* Li4CaIn8 (I4/mmm): DFT (r2SCAN) volume per atom 22 Å^3/atom
* CaNi4Zn8 (I4/mmm): DFT (r2SCAN) volume per atom 14 Å^3/atom
* Nb3GeC (Cmcm): DFT (r2SCAN) volume per atom 15 Å^3/atom
* SrUO2(SeO3)2 (P-1): DFT (r2SCAN) volume per atom 16 Å^3/atom [lab value: volume 16.19 Å³/atom (diffraction)]
* Pd3Tl2Sb (Cmcm): DFT (r2SCAN) volume per atom 20 Å^3/atom
* BaZnBe2O4 (P-62c): DFT (r2SCAN) volume per atom 12 Å^3/atom
* V2Ir3Zn (P4/mmm), pressurized to 4.5 GPa: DFT (PBEsol) volume per atom 13 Å^3/atom
* Mn2Zr3O8 (P4332): r²SCAN+U volume per atom 14 Å^3/atom
* Cs2Tl2IrO4 (C2/m): r²SCAN+rVV10 volume per atom 22 Å^3/atom
* NaNbRhIn (F-43m): SevenNet-l3i5 (machine-learned potential) volume per atom 18 Å^3/atom
* CaNb2O6 (Pbam): DFT (r2SCAN) volume per atom 13 Å^3/atom [lab value: CaNb2O6 (Pbcn): volume 12.41 Å³/atom (diffraction)]
* Co6InGa3Al2 (Cm): DFT (r2SCAN) volume per atom 12 Å^3/atom
* Y6In2O (Fm-3m): DFT (PBEsol) volume per atom 24 Å^3/atom
* NiAg5In4 (C2/m), (001)-plane biaxial strain: +2.4%: DFT (r2SCAN) volume per atom 21 Å^3/atom
* PbZr2O2 (I4/mmm): DFT (r2SCAN) volume per atom 16 Å^3/atom
* K3Ho3NpS8 (R-3m): r²SCAN+rVV10 volume per atom 27 Å^3/atom